Task: estimate the DFT-r2SCAN result for nickel gallium sulfide (NiGa₂S₄) in C2, #5.
Answer: number of 3d electrons per nickel atom in filled states 8.4, centre of gravity of the occupied Ni 3d states with respect to the top of the valence band -2.76 eV, number of 4s electrons per gallium atom in filled states 1.0, centre of gravity of the occupied Ga 4s states with respect to the top of the valence band -8.05 eV, number of 4p electrons per gallium atom in filled states 1.7 and number of 3p electrons per sulfur atom in filled states 4.6

Q: What does DFT-r2SCAN give for PdPt₂Se₄ in Fd3̄m, #227?
A: The real relative permittivity (n² − k²) at 633 nm is 1.6 and the ε″(633 nm) is 25.

Q: What does DFT-r2SCAN give for Al₃Ni₂RhZr₃ in P6̄2m, #189?
A: The absorptive part of the interband relative permittivity at 0.5 eV is 57, the absorptive part of the interband relative permittivity at 0.75 eV is 27, the absorptive part of the interband relative permittivity at 1 eV is 22, the absorptive part of the interband relative permittivity at 1.25 eV is 22, the absorptive part of the interband relative permittivity at 1.5 eV is 24 and the absorptive part of the interband relative permittivity at 2 eV is 27.

Q: What does DFT-r2SCAN give for MgRh₅Zn₄ in P4/mmm, #123?
A: The EFG Vzz (Mg) is 0.14 ×10²¹ V/m², the asymmetry parameter η of the Mg EFG tensor is 0.00, the Mg quadrupolar coupling magnitude is 0.687 MHz and the highest ν_NQR(Mg) is 0.206 MHz.

Task: estimate the r2SCAN with HSE06 band edges result for a N-on-Ge antisite defect in orthorhombic zinc germanium nitride.
Answer: free-to-bound emission linewidth at room temperature (hole capture in charge state 0) 0.41 eV

Task: estimate the r2SCAN+rVV10 result for a self-localized electron in MgTe₂Zn in P4̄m2, #115 (remark: no self-trapped carrier was found).
Answer: polaron binding energy 0.00 eV

Task: estimate the r2SCAN with HSE06 band edges result for La on Sr's site in SrSnSi3O9 in P-6c2 (remark: further charges may be stable).
Answer: number of unpaired electrons in the +1 charge state 0.00 and number of unpaired electrons in the 0 charge state 1

Task: estimate the DFT-HSE06 result for K substituting for Ba in BaCa3Ir in R-3m (1 in 7) (remark: doubtful: it includes the strain energy of another functional's geometry).
Answer: energy of substitution 0.22 eV

Task: estimate the DFT-r2SCAN result for FeMnTa in Imma, #74.
Answer: modulus of the Ta atomic spin moment with SO coupling 0.47 μ_B, modulus of the Mn atomic spin moment with SO coupling 2.36 μ_B, modulus of the Fe atomic spin moment with SO coupling 2.15 μ_B and total spin magnetization with SOC 3.76 μB per formula unit

Task: estimate the DD-RSH-CAM result for the Ti interstitial in β-gallium oxide in C2/m, #12 (remark: further charges may be stable).
Answer: (2+/+) level relative to the valence band maximum 5.61 eV, (2+/+) level's depth below the conduction band minimum 0.12 eV, (+/0) level relative to the valence band maximum 5.70 eV and (+/0) level's depth below the conduction band minimum 0.03 eV

Q: What does HSE06 + SOC give for holes in N₂O₃Ti₃ in Cm, #8?
A: The highest power factor normalised by the relaxation time at room temperature is 9.5 ×10¹⁰ W/(m K² s), the highest power factor normalised by the relaxation time at 600 K is 25 ×10¹⁰ W/(m K² s) and the highest power factor normalised by the relaxation time at 900 K is 37 ×10¹⁰ W/(m K² s).

Q: What does r2SCAN+rVV10 give for Cs2Mg2Te2Se in C2/m?
A: The formation energy is -1.33 eV per atom.

Q: What does DFT-r2SCAN give for HfMgN₂ in I4₁/amd, #141?
A: The average Bader volume of Mg is 4.8 Å^3, the average Bader volume of Hf is 10.2 Å^3 and the average Bader volume of N is 14.8 Å^3.

Q: What does DFT-r2SCAN give for Y3Ni7Si4 in C2/m?
A: The yttrium 4d density of states at the Fermi energy per eV per yttrium atom is 0.47, the nickel 3d density of states at the Fermi energy per eV per nickel atom is 0.51 and the silicon 3p density of states at the Fermi energy per eV per silicon atom is 0.41.

Task: estimate the DFT (LDA) result for a two-dimensional structure of Pt₃S₂Se₆V in Pm, #6 (1 layer thick).
Answer: maximum site-projected spin moment 1.094 μ_B

Q: What does r2SCAN+rVV10 give for TeTi₂ in P4/nmm, #129?
A: The maximum local moment m_max is 0.35 μ_B, the magnetic polarization J is 0.00 T and the absolute spin polarisation at the Fermi level is 0.00 %.

Q: What does r2SCAN with HSE06 band edges give for an Ag atom occupying a K lattice site in K₃N₁₁P₆ in P4₁32, #213 (Wyckoff position 4a (0.38, 0.38, 0.38))?
A: The (+/0) level relative to the valence band maximum is 0.49 eV, the (+/0) level's depth below the conduction band minimum is 4.90 eV, the (0/-) level relative to the valence band maximum is 3.71 eV, the (0/-) level's depth below the conduction band minimum is 1.68 eV, the (-/2-) level relative to the valence band maximum is 4.57 eV and the (-/2-) level's depth below the conduction band minimum is 0.82 eV.

Task: estimate the r2SCAN+rVV10 result for Cl₅HfHg₂ in P1̄, #2.
Answer: average Bader volume of Hg 29.6 Å^3, average Bader volume of Hf 11.6 Å^3 and average Bader volume of Cl 29.9 Å^3

Task: estimate the SOGGA11 result for AuCuTe in Cmcm, #63.
Answer: cell volume per atom 22.2 A^3/atom

Q: What does r2SCAN + SOC give for Au₂BaBr₈ in I422, #97?
A: The r2SCAN band gap with spin-orbit coupling is 0.88 eV.

Q: What does r2SCAN+rVV10 give for trigonal Ti₃O(0001) on a c-BN(111)B substrate?
A: The shortest nearest-neighbor distance across the interface is 2.05 Å and the dipole-induced potential shift at the interface is -0.847 eV.

Task: estimate the DFT-r2SCAN result for trigonal silver dicyanamide in P3₁21, #152 ([0001], [112̄0] shear strain component = +2.25%).
Answer: softest optical mode frequency at q = 0 (negative if unstable) 11.67 cm⁻¹, mean electronic dielectric constant ε∞ 3.619 and long-wavelength index of refraction (isotropic average) 1.902

Task: estimate the DFT-r2SCAN result for Ca₂LaNSb in P4/mmm, #123.
Answer: absorptive part of the interband relative permittivity at 0.5 eV 18, absorptive part of the interband relative permittivity at 0.75 eV 8.7, absorptive part of the interband relative permittivity at 1 eV 5.7, absorptive part of the interband relative permittivity at 1.25 eV 3.9, absorptive part of the interband relative permittivity at 1.5 eV 3.0 and absorptive part of the interband relative permittivity at 2 eV 1.5

Task: estimate the HSE06 + SOC result for holes in CaSn₄Te₅ in I4/mmm, #139.
Answer: Seebeck coefficient at 600 K and a carrier concentration of 1e+18 cm⁻³ 294 μV K⁻¹, Seebeck coefficient at 600 K and a carrier concentration of 1e+19 cm⁻³ 238 μV K⁻¹, Seebeck coefficient at 600 K and a carrier concentration of 1e+20 cm⁻³ 131 μV K⁻¹ and Seebeck coefficient at 600 K and a carrier concentration of 1e+21 cm⁻³ 45 μV K⁻¹

Task: estimate the PET-OMat-S (machine-learned potential) result for In3AlN3As in Cm (on the lattice of In3AlN3P).
Answer: softest optical mode frequency at q = 0 (negative if unstable) 85.86 cm⁻¹

Task: estimate the DFT-r2SCAN result for the (110) surface of MoMn2Al in Fm-3m (8.2 Å film) (remark: doubtful).
Answer: mean nearest-neighbour distance 2.604 Å, film thickness measured between the outermost atomic centers 6.603 Å and min. internuclear distance 2.541 Å

Task: estimate the DFT-r2SCAN result for MgPd₄Pt₃ in C2/m, #12.
Answer: reflectance (λ = 450 nm) 62 %, reflectance (λ = 550 nm) 66 %, reflectance (λ = 633 nm) 70 % and reflectance (λ = 650 nm) 70 %

Task: estimate the DFT (LDA) result for c-boron nitride (-1.5% axial strain along [111] at fixed cross-section).
Answer: theoretical lowest direct band-gap energy E_dir 8.713 eV
In experiments on BN (hexagonal (layered), P63/mmc), the smallest direct gap is 6.42 eV (film, 300 K, photocurrent excitation spectroscopy).

Task: estimate the r2SCAN+rVV10 result for W2Fe3Ge in P63/mmc.
Answer: formation energy -0.01 eV per atom

Q: What does DFT-r2SCAN give for CrAlSi in Fdd2?
A: The EFG Vzz (Cr) is -1.95 ×10²¹ V/m², the asymmetry parameter η of the Cr EFG tensor is 0.23, the Cr quadrupolar coupling magnitude is 7.09 MHz, the highest ν_NQR(Cr) is 3.57 MHz, the EFG Vzz (Al) is -1.99 ×10²¹ V/m² and the asymmetry parameter η of the Al EFG tensor is 0.05.

Task: estimate the DFT-r2SCAN result for La11Ni4Al9 in Cmmm.
Answer: cell volume per atom 24.8 A^3/atom

Q: What does r2SCAN+rVV10 give for Mo₃Se₈W in P6̄m2, #187?
A: The energy above the ground-state hull is 0.0 meV per atom, the atomization energy per atom is 4.72 eV per atom, the calculated density is 7.39 g/cm^3 and the SOC-corrected formation energy is -0.712 eV per atom.